Simulation summary

With r²SCAN, we obtain for tetragonal B1 C4 N4 Tl1 (space group No. 119) an optical dielectric constant of 2.47, a lowest zone-centre optical mode frequency of -18 1/cm and a highest Γ-point phonon frequency including LO–TO splitting of 2299 1/cm. Calculations on sulvanite-type Cu3TaS4 (space group P-43m) with r²SCAN yield a unit-cell parameter a of 5.495 Å. In experiments on Cu3TaS4 (P-43m), a = 5.514 Å (powder). Calculations on Na6BiSb (space group P-6m2) with PBE yield a theoretical density of 3.17 g/cm³, a signed distance to the hull of all other phases (positive above) of 1 meV atom⁻¹, a cohesive energy of the solid of 1.88 eV/atom and an electronic density of states at the Fermi level N(E$_F$) of 0.004 per eV per atom. Calculations on trigonal Al1 In2 N3 (space group No. 156) with PBEsol on HSE06 bands with spin–orbit coupling yield an electron mobility (directional average, 300 K) of 1607 cm² V⁻¹ s⁻¹, an in-plane (basal) electron mobility at 300 K of 1546 cm² V⁻¹ s⁻¹, a c-axis component of the electron mobility tensor at 300 K of 1729 cm² V⁻¹ s⁻¹, a μ$_p$ at 300 K (isotropic average) of 53.53 cm² V⁻¹ s⁻¹, a hole mobility in the ab plane at 300 K of 72.79 cm² V⁻¹ s⁻¹ and a hole mobility μ$_h$ along [001] at 300 K of 15.01 cm² V⁻¹ s⁻¹. With r2SCAN+SOC, we obtain for a neutral nickel vacancy defect in CsCl-type NiGa (32-atom cell, Ga-rich) a defect formation enthalpy ΔH$_f$ of -0.35 eV. Calculations on tetragonal Gd1 Mg3 Tl4 (space group No. 123) with r²SCAN yield a largest atomic magnetic moment of 7.37 μB, a magnetisation μ$_{0M}$ of 0.00 T, an absolute value of the spin polarization at E$_F$ of 0.0 % and an energy advantage of parallel spin alignment over the best alternative arrangement of -1 meV per magnetic atom. Calculations on D022 VNi3 (space group I4/mmm) with r²SCAN yield a modulus of rigidity (G) of 110 GPa and an E-modulus of 287 GPa. Calculations on A15 Cr$_3$Pt (no spin) with r²SCAN yield a theoretical density of 11.70 g/cm³, a cohesive energy of the solid of 3.83 eV/atom and an electronic density of states at the Fermi level N(E$_F$) of 1.502 per eV per atom. With r2SCAN0, we obtain for α-LiAlO2 (space group R-3m) a theoretical band-gap energy of 10.08 eV. With PBEsol, we obtain for KYS2 (space group R-3m) (at 2 GPa) a theoretical band-gap energy of 2.08 eV. In experiments on KYS2 (R-3m), the band gap is 4.01 eV (doped, band edge in photoluminescence excitation). With LDA, we obtain for cubic K3 Na5 S4 (space group No. 215) an E$_f$ of -1.13 eV/atom. Calculations on tetragonal O1 Se1 Sr2 (space group No. 123) with PBEsol yield a theoretical density of 4.610 g/cm³, a ⟨d$_{NN}$⟩ of 2.896 Å, an average nearest-neighbor distance around O (CN = 6) of 2.898 Å and an average nearest-neighbor distance around Se (CN = 6) of 2.898 Å. Calculations on Hf$_2$CSn MAX phase (space group No. 194) with PBEsol yield a volume of 17.0 Å³ per atom. Calculations on cubic Cl3 In1 Mg1 (space group No. 221) with G0W0 from r2SCAN yield a one-shot GW gap E$_g$ to which the spectrum is adjusted of 5.65 eV and a theoretical G₀W₀ gap of 5.65 eV. With r2SCAN+rVV10, we obtain for rhombohedral Ca2 Te5 Y2 (space group No. 166) a theoretical density of 4.90 g/cm³, a signed distance to the hull of all other phases (positive above) of 45 meV atom⁻¹ and a cohesive energy of the solid of 4.60 eV/atom. With PBE, we obtain for monoclinic I2 Se1 Zr1 (space group No. 12) a theoretical density of 3.39 g/cm³, a signed distance to the hull of all other phases (positive above) of 181 meV atom⁻¹ and a cohesive energy of the solid of 3.78 eV/atom. Calculations on Cs2MnF4 (space group I4/mmm) with r2SCAN+U yield a largest atomic magnetic moment of 4.23 μB, a magnetisation μ$_{0M}$ of 0.00 T and an energy advantage of parallel spin alignment over the best alternative arrangement of -17 meV per magnetic atom. Calculations on bcc W (-1% biaxial strain in the (111) plane) with r²SCAN yield a resistivity–mean free path product in the basal plane of 8.796 10⁻¹⁶ Ω m², a ρ$_{0λ}$ along c of 8.831 10⁻¹⁶ Ω m², an elastic strain energy of 5.263 meV atom⁻¹ and a mean in-plane normal stress in the tension-positive convention of -5.478 GPa. Calculations on PtSnTe (space group Pca21) with r²SCAN yield a modulus of rigidity (G) of 60 GPa and an E-modulus of 152 GPa. Calculations on antifluorite Na$_2$Se with r²SCAN yield a theoretical density of 2.66 g/cm³, a signed distance to the hull of all other phases (positive above) of -242 meV atom⁻¹ and a cohesive energy of the solid of 2.83 eV/atom. Experimentally, Na2Se (Fm-3m) has a density of 2.62 g/cm³ (298 K) and a cohesive energy of 2.72 eV per atom (heats of formation). With optB86b-vdW, we obtain for SnO (space group P21/c) a theoretical density of 5.69 g/cm³ and a signed distance to the hull of all other phases (positive above) of 28 meV atom⁻¹. Experiment gives SnO (tetragonal, P4/nmm) a density of 6.39 g/cm³. Calculations on purple gold (AuAl$_2$) (at 10 GPa) with PBEsol yield a mean density of states in a window of roughly ±0.2 eV centred on E$_F$ of 0.293 states/eV per atom, an average v$_F$ of 10.94 10⁵ m/s, a free-carrier plasma energy averaged over all directions of 7.768 eV and a direction-averaged resistivity scaling figure of merit (ρ$_{0λ}$) of 9.745 10⁻¹⁶ Ω m². Calculations on tetragonal Al1 N1 Nd2 O3 (space group No. 107) with PBE (remark: 4f moments left out) yield a total magnetic moment per atom of 0.00 μ_B/atom. With r²SCAN, we obtain for Li2WO4·H2O (space group P21) a total magnetic moment per atom of 0.00 μ_B/atom. With HSE06+D3, we obtain for Hg3(AsO4)I (space group P21/m) a theoretical band-gap energy of 2.64 eV. With r²SCAN, we obtain for AlB2-type VB$_2$ an electrical resistivity at 300 K of 8.2 μΩ cm. When it is measured, the resistivity is 13 μΩ cm (295 K, handbook value). With r2SCAN+rVV10, we obtain for GaCrSe2 (space group R-3m) a volume of 20.1 Å³ per atom. With RPBE, we obtain for rhombohedral Ge1 N2 Zn1 (space group No. 166) (remark: without LO-TO splitting) a highest Γ-point phonon frequency of 593 1/cm. Measurements on Ge1 N2 Zn1 (Pna21) find a highest zone-centre phonon of 785.9 cm⁻¹ (single crystal, polarized micro-Raman). Calculations on hexagonal K1 Nb1 S2 (space group No. 194) with r2SCAN+rVV10 yield a Brillouin figure (n⁷p²/ρv)_max of 1175.5 10⁻⁹ m² s/kg, a pressure dependence of the mean index of refraction d⟨n⟩/dP of -9.81 10⁻³ per GPa, a highest photoelastic stress coefficient of 23.47 per TPa and a maximum M$_2$ (longitudinal acoustic mode) of 32.7 10⁻¹⁵ s³/kg. Calculations on monoclinic Br7 I3 Pb7 S2 (space group No. 6) with PBE yield a theoretical lowest direct bandgap of 2.14 eV. With r²SCAN, we obtain for trigonal Mg1 O4 Zn3 (space group No. 156) (-0.5% biaxial strain in the (0001) plane) an elastic strain energy of 0.355 meV atom⁻¹ and a mean in-plane normal stress in the tension-positive convention of -0.975 GPa. Calculations on triclinic H7 P1 Si7 (space group No. 1) with r2SCAN+rVV10 yield a highest hole effective mass in any crystal direction of 4.94 m_e, an energy separation between the highest and second-highest valence bands at the VBM k-point of 0.57 eV, a closest approach in energy of the next band to the lowest conduction band in the vicinity of the CBM of 0.34 eV, a closest approach in energy of the top valence band to the next lower band around the VBM of 0.47 eV, an energy separation between the CBM and the opposite-spin conduction band edge of 0.00 eV and a magnitude of the exchange splitting of the valence band edge of 0.00 eV.